First-principles data

La2Pd2Zn in P4/mbm
functional: r2SCAN
principal EFG component Vzz at the La site: -4.59 ×10²¹ V/m²
electric field gradient asymmetry η at the lanthanum nucleus: 0.05
La NQCC (absolute value): 22.8 MHz
frequency of the uppermost La NQR line: 4.89 MHz
principal EFG component Vzz at the Pd site: 10.2 ×10²¹ V/m²
electric field gradient asymmetry η at the palladium nucleus: 0.57

PtZnIn in P-62m
functional: r2SCAN
CIELAB lightness L*: 90
a* value: 0.00
b* coordinate in CIELAB colour space: 6
chroma (C*ab): 6

CsRb3Cd2Ge2 in Pm
functional: r2SCAN
principal EFG component Vzz at the Cs site: -5.02 ×10²¹ V/m²
electric field gradient asymmetry η at the cesium nucleus: 0.16
Cs NQCC (absolute value): 0.416 MHz
frequency of the uppermost Cs NQR line: 0.089 MHz
principal EFG component Vzz at the Cd site: -26.3 ×10²¹ V/m²
electric field gradient asymmetry η at the cadmium nucleus: 0.25

ZrGa2Al in I-4m2
functional: r2SCAN
principal EFG component Vzz at the Zr site: -2.04 ×10²¹ V/m²
electric field gradient asymmetry η at the zirconium nucleus: 0.00
Zr NQCC (absolute value): 8.69 MHz
frequency of the uppermost Zr NQR line: 2.61 MHz
principal EFG component Vzz at the Al site: -1.41 ×10²¹ V/m²
electric field gradient asymmetry η at the aluminum nucleus: 0.00

wurtzite-stannite Cu2CdGeS4 in Pmn21
functional: vdW-DF2
lattice constant a: 8.003 Å
lattice constant b: 6.830 Å
cell parameter along the c axis: 6.559 Å
expt.: a = 7.702, b = 6.549, c = 6.293 Å (orthorhombic wurtzite-like, diffraction, on the paper's own axes)

PdAuSn4 in P21/c
functional: r2SCAN
total DOS at the Fermi energy calculated with SOC: 0.40 per eV per atom

cubic europium titanium oxide
functional: rev-vdW-DF2
formation enthalpy: -3.37 eV/atom

TiHfO4 in I41/a
functional: PBEsol+SOC
wavenumber of the lowest-lying optical phonon at the Brillouin zone centre (negative if imaginary): 126.2 cm-1

InS (indium monosulfide) in P63/mmc, at a temperature of 600 K
functional: r2SCAN+rVV10
50% thermal conductivity accumulation frequency at 100 nm grain size: 58 cm-1
90% thermal conductivity accumulation frequency at 100 nm grain size: 96 cm-1

SrCaAu4Sn2 in R-3m
functional: r2SCAN
CIELAB lightness L*: 88
a* value: -2
b* coordinate in CIELAB colour space: 13
chroma (C*ab): 13

EuPtAl2Ge in I4mm
functional: r2SCAN
total DOS at the Fermi energy calculated with SOC: 0.67 per eV per atom

chalcopyrite zinc tin nitride
functional: r2SCAN
theoretical VBM–CBM gap: 0.39 eV